DFT results

Experiment gives Pt2Si2U (P4/nmm) a band gap of 0 eV (a metal, no gap). Calculations on Pt₂Si₂U (P4/nmm) with DFT-HSE06 yield a theoretical band gap of 0.00 eV.
With DFT-HSE06, we obtain for Cs₅InTe₄ (P4̄2m) a theoretical band gap of 1.87 eV.
With DFT-HSE06, we obtain for Cu₂Se₄SiTl₂ (Ibam) a theoretical band gap of 1.42 eV.
With r2SCAN+rVV10, we obtain for Au2TeI6 (C2/c) a theoretical band gap of 1.11 eV.
With DFT-r2SCAN, we obtain for hexagonal PZr a theoretical band gap of 0.00 eV.
Calculations on OSc₃V (P4/mmm) with DFT-r2SCAN yield a theoretical band gap of 0.00 eV.
With DFT-HSE06, we obtain for C8H12Br2Se (C2/c) a theoretical band gap of 3.52 eV.
With DFT-HSE06, we obtain for Ca₂N₄Os (P2₁) a theoretical band gap of 2.59 eV.
Calculations on AgMnO₇V₂ (C2) with DFT-HSE06 yield a theoretical band gap of 1.84 eV.
With DFT-HSE06, we obtain for LiPbNpCl6 (P-31c) a theoretical band gap of 3.65 eV.
With DFT-HSE06, we obtain for MgNi2Cl6 (C2/m) a theoretical band gap of 4.40 eV.
In experiments on N2SrZn2 (P-3m1), the band gap is 1.6 eV (powder). Calculations on N₂SrZn₂ (P3̄m1) with r2SCAN+D3(BJ) yield a theoretical band gap of 0.94 eV.
With DFT-HSE06, we obtain for Cs4SnBr6 (R-3c) a theoretical band gap of 4.07 eV.
Calculations on Li₄O₆PdSn (C2) with DFT-HSE06 yield a theoretical band gap of 3.63 eV.
Calculations on MoNbSe₄ (Pmma) with GAM yield a theoretical band gap of 0.00 eV.
With DFT-HSE06, we obtain for LiO₆SbSr₃ (R3̄c) a theoretical band gap of 5.06 eV.
With DFT-HSE06, we obtain for 6H-BaO₃Tc a theoretical band gap of 2.89 eV.
Calculations on CdTe₆Zn₅ (P4̄m2) with DD-r2SCANH yield a theoretical band gap of 2.32 eV.
Calculations on BiInO₆SbSc (R3) (at a pressure of 2 GPa) with GW (G₀W₀@HSE06) yield a theoretical band gap of 4.54 eV.
Calculations on CdSb₂Sr₂ (Cmc2₁) (using the Sr₂MgSb₂ cell parameters) with DFT-HSE06 yield a theoretical band gap of 1.23 eV.
Calculations on Na2ZnOF2 (Cmc21) with GW (G₀W₀@HSE06) yield a theoretical band gap of 6.42 eV.
With DFT-HSE06, we obtain for CaGePt₂Zn (P4/nmm) a theoretical band gap of 0.00 eV.
Calculations on LaRhTe (F4̄3m) with DFT-HSE06 yield a theoretical band gap of 1.25 eV.
Experiment gives unstrained CdS (zincblende, F-43m) a band gap of 2.4 eV (300 K, direct). With r2SCAN50, we obtain for zinc-blende CdS (uniaxial strain ε = +0.5% along [001]) a theoretical band gap of 4.58 eV.